Computed values

Rh4Pt4Sb (I4/mmm) was studied in DFT (r2SCAN), where its G equals 89.5 GPa and its elastic modulus equals 240 GPa.

Within r²SCAN0, Sc2Sr3O5Br2 (I4/mmm, no. 139) is found to have a computed smallest direct gap of 7.19 eV, a calculated density of 4.64 g cm⁻³ and a decomposition energy ΔE_d (compound minus competing phases) of 4 meV/atom.

GaIn2P3 (Imm2, no. 44) was studied in DFT (r2SCAN), where its electron density-of-states effective mass equals 0.10 mₑ, its hole density-of-states effective mass equals 0.65 mₑ and its ε_s equals 12.4.

Within r²SCAN+U, W2CuGdO8 (P2/c, no. 13) is found to have a mean atomic volume of 12.4 A^3/atom. As measured, W2CuGdO8 (P-1) has a volume of 12.63 Å³/atom (diffraction).

Within DFT-PBEsol, ZnMn2V (Fm-3m, no. 225) is found to have an E_f of -0.02 eV/atom.

Ca4LaO(BO3)3 (lanthanum calcium oxoborate) (Cm, no. 8) was studied in DFT (r2SCAN), where its calculated density equals 3.51 g cm⁻³, its decomposition energy ΔE_d (compound minus competing phases) equals 1 meV/atom and its cohesive energy (E_coh) equals 6.51 eV/atom.

CoTaSi (Pnma, no. 62) was studied in r²SCAN+rVV10, where its E_f equals -0.69 eV/atom.

SnMnTl2Se4 (I-42m, no. 121) was studied in hybrid DFT (HSE06), where its computed band-gap energy equals 1.04 eV.

Within DFT (r2SCAN), In4Li5 (P-3m1, no. 164) (remark: doubtful: it includes the strain energy of another functional's geometry) is found to have an E_f of -0.38 eV/atom.

MgAg (R-3m) was studied in PBE+D4, where its mean atomic volume equals 18.2 A^3/atom. In the lab, MgAg (Pm-3m) shows a volume of 16.85 Å³/atom (diffraction).

Within DFT-PBEsol, 2H-silver indium oxide is found to have a lowest zone-center optical phonon frequency (negative if imaginary) of 28.86 cm^-1, an average lattice thermal conductivity at 300 K of 17.68 W/m-K, a κ_L perpendicular to c at 300 K of 15.47 W/m-K, a lattice thermal conductivity in the c direction at 300 K of 22.10 W/m-K and a Tr(κ_L)/3 at 300 K with zero isotopic mass variance of 17.75 W/m-K.

SrBaSiSe4 (P2_1, no. 4) was studied in hybrid DFT (HSE06), where its computed smallest direct gap equals 3.36 eV.

Within r²SCAN+rVV10, BaNaP (P6_3/mmc, no. 194) (remark: without LO-TO splitting) is found to have a highest phonon wavenumber at q = 0 (without LO–TO splitting) of 261 cm^-1.

ScEuSb (I4/mmm, no. 139) was studied in r²SCAN+rVV10, where its highest magnetic moment on any atom equals 6.97 Bohr magnetons, its volume magnetization μ_0M equals 1.12 T, its absolute spin polarisation at the Fermi level equals 75 % and its magnetic energy difference ΔE = E_other − E_FM (lowest-energy other order) equals 19 meV per magnetic atom.

Within DFT-PBEsol, GaBPSb (P3m1, no. 156) (+3% biaxial strain in the (0001) plane) is found to have a m_e* of 0.28 mₑ.

Within DFT-PBEsol, rock-salt barium monosulfide (at 6 GPa) is found to have a lattice parameter a of 6.128 Å, a calculated density of 4.888 g cm⁻³, a nearest-neighbor distance averaged over all atoms of 3.064 Å, a minimum first-shell distance around S of 3.064 Å, a longest S bond length in the first coordination shell of 3.064 Å and a ΔV/V_0 of -9.730 %. When BaS (Fm-3m) at ambient pressure is measured, the density is 4.25 g/cm³ (given as specific gravity). When BaS (rock salt, Fm-3m) at ambient pressure is measured, a = 6.35 Å (298 K).

Within r²SCAN+rVV10, NbScN2 (P6_3/mmc, no. 194) is found to have a mean atomic volume of 10.7 A^3/atom.

PtTm2O2Se2Cl2 (P-3m1, no. 164) (temperature: 300) was studied in r²SCAN+rVV10, where its c-axis κ_lat at 300 K from first-principles Boltzmann transport (r²SCAN) equals 1.13 W/m-K.

ZrCuNaSe3 (Pnma, no. 62) was studied in r²SCAN with independent particles and HSE06's gap, where its maximum theoretical power conversion efficiency (PCE) of a solar absorber layer 50 nm thick equals 8.9 %.

Hf2Co (Fd-3m) was studied in DFT (r2SCAN), where its mean atomic volume equals 17.8 A^3/atom.

Within r²SCAN+rVV10, Sc2CaK2S5 (R3m, no. 160) is found to have a magnetic moment per atom of 0.00 μB/atom.

Zn2NCl (P21) was studied in DFT (r2SCAN), where its calculated density equals 4.42 g cm⁻³ and its cohesive energy (E_coh) equals 2.90 eV/atom.

LiFeO2 (lithium iron dioxide) (I-42d, no. 122) (transition: Néel) was studied in r²SCAN linear response, where its Curie-Weiss temperature from linear response equals -1436 K, its linear-response magnon bandwidth W equals 172 meV and its magnon velocity from linear response equals 57.4 km s⁻¹.

Nb5CeO14 (P2_1/m, no. 11) was studied in DFT (r2SCAN), where its calculated density equals 5.08 g cm⁻³, its decomposition energy ΔE_d (compound minus competing phases) equals 47 meV/atom and its cohesive energy (E_coh) equals 6.79 eV/atom.

Within PBE+D3, a neutral Ga vacancy in GaAlP2 (P3m1) (36-atom cell, from the pure elements) (remark: doubtful: it includes the strain energy of another functional's geometry) is found to have a formation energy of 4.44 eV.

SnNbRu2 (I4/mmm, no. 139) was studied in the RPA on formation and cohesion (on PBEsol's orbitals) (remark: from white Sn), where its energy of formation from the elements within the RPA equals -0.35 eV/atom.

ordered NbAs0.5P0.5 (Imm2, no. 44) was studied in DFT-PBE, where its lattice parameter a equals 3.385 Å, its b equals 3.433 Å, its cell length c equals 11.60 Å, its calculated density equals 7.186 g cm⁻³, its nearest-neighbor distance averaged over all atoms equals 2.567 Å and its minimum first-shell distance around As equals 2.614 Å.

Within DFT (r2SCAN), RbCuF3 (rubidium copper trifluoride) (I4/mcm, no. 140) is found to have a highest magnetic moment on any atom of 0.72 Bohr magnetons, a volume magnetization μ_0M of 0.00 T and a magnetic energy difference ΔE = E_other − E_FM (lowest-energy other order) of -58.7 meV per magnetic atom.

Ba3SrN2Br2 (Pm) was studied in DFT (LDA) (remark: doubtful: it includes the strain energy of another functional's geometry), where its E_f equals -1.52 eV/atom.

CrTiC2 (R-3m, no. 166) was studied in DFT-PBE (remark: doubtful), where its mean atomic volume equals 9.2 A^3/atom.

Within DFT-PBEsol, wurtzite zinc monosulfide (P6_3mc, no. 186) (+1% biaxial strain in the (0001) plane) is found to have a lowest zone-center optical phonon frequency (negative if imaginary) of 69.21 cm^-1, an average lattice thermal conductivity at 300 K of 38.95 W/m-K, a κ_L perpendicular to c at 300 K of 39.07 W/m-K, a lattice thermal conductivity in the c direction at 300 K of 38.73 W/m-K and a Tr(κ_L)/3 at 300 K with zero isotopic mass variance of 43.87 W/m-K. Experiment gives unstrained ZnS (F-43m) a thermal conductivity of 27 W/(m K) (300 K). Experiment gives unstrained ZnS (wurtzite, P63mc) a thermal conductivity of 27 W/(m K) (in the basal plane). Experiment gives unstrained ZnS (zincblende, F-43m) a thermal conductivity of 0.264 W/(cm K), or 26.4 W/(m K) (273 K).

Within DFT-PBEsol, AlSb (F-43m) (at 1 GPa) is found to have a lattice parameter a of 6.119 Å, a calculated density of 4.312 g cm⁻³, a nearest-neighbor distance averaged over all atoms of 2.650 Å, a minimum first-shell distance around Al of 2.650 Å, a longest Al bond length in the first coordination shell of 2.650 Å and a ΔV/V_0 of -1.756 %. Experiment gives AlSb (sphalerite, F-43m) at ambient pressure a density of 4.218 g/cm³. Experiment gives AlSb (zincblende, F-43m) at ambient pressure a = 6.13 Å (293 K).